Formula & Space group & System & lab value & Theory & Remark & Result \\
\hline
Se3Sr4 & R-3m, No. 166 & - & - & r2SCAN+rVV10 & - & energy barrier for interlayer sliding 3.76 meV/Å^2; sliding energy barrier (higher value if there are two interlayer gaps) 3.76 meV/Å^2 \\
Ba2ErSbO6 & Fm-3m & - & - & DFT (r2SCAN) & - & rms atomic displacement of barium per Cartesian direction at 0 K 0.036 Å; rms atomic displacement of erbium per Cartesian direction at 0 K 0.028 Å; rms atomic displacement of antimony per Cartesian direction at 0 K 0.027 Å; rms atomic displacement of oxygen per Cartesian direction at 0 K 0.061 Å \\
wilkmanite (Ni3Se4) & C2/m & - & volume = 16.79 Å³/atom (diffraction) & PET-MAD-S 1.6 (machine-learned potential) & - & volume 16.7 Å^3/atom \\
zinc-blende AlAs & F-43m & O on As's site next to a vacancy of As & - & hybrid DFT (HSE06) & the host may rearrange around O_As–v_As(+2); O_As–v_As can rearrange into a lower defect & pairing energy (O_As (q = +1) + Va_As (q = +1) -> (O_As-Va_As) (q = +2), positive if bound) 0.31 eV \\
AgAlBr6Rb2 & Fm-3m, No. 225 & with the lattice vectors of Rb2AgAlCl6 & - & hybrid DFT (HSE06) & - & computed lowest direct bandgap 2.379 eV \\
Rh4Sc3Y & R-3m, No. 166 & - & - & DFT (r2SCAN) & - & bulk modulus K 139 GPa \\
KLuS2 & R-3m & - & - & DFT (r2SCAN) & - & formation energy relative to the convex hull 0.0 meV per atom; atomization energy per atom 4.91 eV per atom; theoretical density 4.68 g/cc \\
LiO2Sm & P2_1/c, No. 14 & - & - & DFT (r2SCAN) & - & elastic stiffness constant C46 1.4 GPa \\
FeCm2SbO7 & Imma & - & - & r2SCAN+U & - & electron effective mass 2.40 m_0 \\
Fe3MnNi (100) & I4mm, No. 107 & thickness t = 9.7 Å & - & DFT (PBEsol) & - & surface energy 2.77 J m⁻² \\
rubidium hexachloroplumbate(IV) & Fm-3m, No. 225 & - & - & r2SCAN+SOC & - & undoped Seebeck coefficient at 900 K -606 uV/K \\
amorphous Sb17Te83 & - & - & - & r2SCAN+rVV10 & - & density (d) 5.822 g/cc; Young modulus 20.294 GPa; mean coordination number (MCN) 2.494; bond length averaged over all bonds 2.892 Å; energy of formation 0.074 eV per atom \\
MgAgAs-type ErPtSb & - & - & - & hybrid DFT (HSE06) & - & undoped Seebeck coefficient at 600 K 136 uV/K; undoped Seebeck coefficient at 900 K 148 uV/K \\
C20H20Cl4I2N4 & P-1, No. 2 & - & - & r2SCAN+rVV10 & - & heat of formation -0.04 eV per atom \\
C2H3KN4O4 & P2_1/c, No. 14 & - & - & r2SCAN+rVV10 & - & N 2p orbital occupancy per atom 3.0; band center ε_2p − E_VBM of occupied N states -5.30 eV; H 1s orbital occupancy per atom 0.5; band center ε_1s − E_VBM of occupied H states -7.26 eV \\
InZn & R-3m, No. 166 & - & - & r2SCAN+rVV10 & - & transport spin polarization (negative if minority spins dominate) 0.00 %; RMS Fermi velocity vF,rms 15.69 10⁵ m/s; lowest plasma frequency ωp along any direction 8.30 eV; bulk resistivity times mean free path, ρ0λ 8.0 10⁻¹⁶ Ω m²; (ρλ)_min (best transport axis) 7.1 10⁻¹⁶ Ω m²; ρλ along the worst axis 11.0 10⁻¹⁶ Ω m² \\
Hg3MgSe2Te2 & R3m, No. 160 & - & - & BEEF-vdW & - & volume 33.9 Å^3/atom \\
C8CsP4Se8Ta8Ti8 & P-6m2, No. 187 & - & - & DFT (r2SCAN) & - & volume 17.9 Å^3/atom \\
Ce2FeNNi & P4/mmm, No. 123 & - & - & DFT (r2SCAN) & - & bulk modulus K 124 GPa \\
Zr3Zn4In2 & C2/m & - & - & DFT (r2SCAN) & - & average volume of zirconium atoms by Bader partitioning 16.7 Å3; average volume of zinc atoms by Bader partitioning 17.7 Å3; average volume of indium atoms by Bader partitioning 23.6 Å3 \\
Nb8PtS20 (201) & C2/m, No. 12 & terminated by a half-occupied layer of S, with 2 S and S beneath & - & r2SCAN+rVV10 & - & work function φ 5.58 eV \\
Hf2InB & P63/mmc & - & - & DFT (r2SCAN) & - & absorptive part ε2 of the interband dielectric function averaged from 800 to 2500 nm 27 \\
Ba3ZnAs2O & P4/mmm & - & - & DFT (PBEsol) & - & median optical transition energy 3.438 eV \\
rutile hafnium dioxide & P4_2/mnm, No. 136 & F replacing O & - & r2SCAN with HSE06 band edges & - & (+/0) thermodynamic transition level above the valence band edge 5.14 eV; (+/0) thermodynamic transition level below the conduction band edge 0.49 eV \\